{"formula": "HgMgSe2", "sg": "#186", "xc": "MS2", "V/N [Å^3/atom]": 27.7}
{"formula": "rock-salt InN", "xc": "DFT (PBEsol)", "V/N [Å^3/atom]": 12.5, "experimental value": "InN (P63mc): volume 15.39 Å³/atom (diffraction)"}